Computed values

When a vacant O site (Va(O)) in Li2HPO3·H2O (space group P2_1/c) (4e Wyckoff site, (x, y, z) = (0.11, 0.51, 0.9)) is calculated with r2SCAN+rVV10 with HSE06 band edges (remark: further charges may be stable), the ε(0/+2) − E_v is 2.65 eV, the E_c − ε(0/+2) is 5.27 eV, the ε(-2/0) − E_v is 5.76 eV and the E_c − ε(-2/0) is 2.16 eV.
We ran r2SCAN shifted to the HSE06 gap on La6FeGe2S14 (space group P3) and found that its theoretical offset of the absorption onset above the band gap is 0.79 eV, its direct-transition absorption onset at α = 10 × 10⁴ cm⁻¹ is 4.06 eV, its direct optical absorption coefficient α at λ = 589 nm is 0.00 per μm and its theoretical maximum power conversion efficiency of a 0.5 μm thick solar cell from direct absorption is 2.4 %.
When Ti2ReN4 (space group P4/nmm) is calculated with PBEsol, the formation energy per atom is -1.01 eV atom⁻¹.
We ran r2SCAN with HSE06 band edges on N on the O site (N(O)) in 1:2 ordered perovskite barium magnesium tantalate (crystallographic site 3e at (0.5, 0, 0), synthesis conditions most favoring the defect) and found that its defect formation energy E^f for a mid-gap Fermi level is 1.31 eV.
When 6H-SiC (space group P63mc) is calculated with r²SCAN, the lowest zone-centre optic mode frequency (negative when imaginary) is 147.0 cm⁻¹, the mean high-frequency relative permittivity is 6.608, the mean long-wavelength refractive index is 2.571 and the n_e − n_o is 0.039. In experiments on it, the electronic permittivity is 6.7 (6H, 300 K), the refractive index is 2.6894 (6H, at 498 nm) and the size of the birefringence is 0.043 (6-layer polytype, at 589 nm, Thibault's sodium-light value).
We ran rev-vdW-DF2 on CdSn2O2Cl2 (space group C2/m) and found that its volume is 21.3 A^3/atom.
When Na7U5Si4O24 (space group P-1) is calculated with HSE06, the theoretical E_g is 2.36 eV.
When YNb2C3 (space group P-3m1) is calculated with r2SCAN, for its lowest face, the γ_s is 1.28 J m⁻² and the Φ is 3.48 eV.
We ran PBEsol on Er3Fe2Si3 (space group Cmcm) and found that its density is 8.44 g/cc, its ΔE vs. competing phases is 10 meV per atom and its D(E_F) is 0.50 per eV per atom.
When Co3Al2Si (space group P4/mmm) is calculated with PBEsol, the lowest zone-centre optic mode frequency (negative when imaginary) is 153.8 cm⁻¹.
When CrMnGa (space group I4mm) is calculated with r²SCAN, the principal component of the electric field gradient at the chromium site is -1.03 ×10²¹ V/m², the asymmetry parameter η of the Cr EFG tensor is 0.00, the Cr NQCC (absolute value) is 3.75 MHz, the highest Cr NQR frequency is 1.88 MHz, the principal component of the electric field gradient at the manganese site is -0.95 ×10²¹ V/m² and the asymmetry parameter η of the Mn EFG tensor is 0.00.
When La2PdPtSn4 (space group Pm) is calculated with r²SCAN, the reflectivity at 450 nm is 48 %, the reflectivity at 550 nm is 50 %, the reflectivity at 633 nm is 51 % and the reflectivity at 650 nm is 51 %.